We ran BEEF-vdW on Mg7Sn in P-6m2 and found that its volume is 23.1 Å³/atom.
When monoclinic FeCo₆Ge₃ in P2₁/m, no. 11 is calculated with r²SCAN, the volume is 11.7 Å³/atom.
When CsZnSnBr5 in C2/c is calculated with r2SCAN+rVV10, the volume is 36.6 Å³/atom.
When monoclinic CaCu₃Mn₂Ru₂O₁₂ in C2/m, no. 12 is calculated with r2SCAN+U, the volume is 10.1 Å³/atom.
When hexagonal Zr₃Ir₂Zn₃ in P6̄2m, no. 189 is calculated with r²SCAN, the volume is 18.2 Å³/atom.
As measured, C5H4O4 (Cmcm) has a volume of 10.39 Å³/atom (150 K, diffraction). We ran r2SCAN+rVV10 on orthorhombic C₅H₄O₄ in Cmcm, no. 63 and found that its volume is 9.8 Å³/atom.
Measurements on LiBaAlF6 (P21/c) find a volume of 12.84 Å³/atom (296 K, diffraction). When LiBaAlF6 in P312 is calculated with r²SCAN, the volume is 13.9 Å³/atom.
Measurements on NaGaGe2O6 (C2/c) find a volume of 11.46 Å³/atom (293 K, diffraction). When NaGaGe₂O₆ pyroxene is calculated with r²SCAN, the volume is 11.4 Å³/atom.
We ran r²SCAN on orthorhombic MnIn₂IO₈ in Cmmm, no. 65 and found that its volume is 12.0 Å³/atom.
When La2PdGa in P4/mmm is calculated with r²SCAN, the volume is 25.8 Å³/atom.
When monoclinic SrMoWS₆ in C2/m, no. 12 is calculated with GGA-PBEsol, the volume is 22.9 Å³/atom.
When cubic Na₄HF₃ in Pm3̄m, no. 221 is calculated with AFQMC, the volume is 12.6 Å³/atom.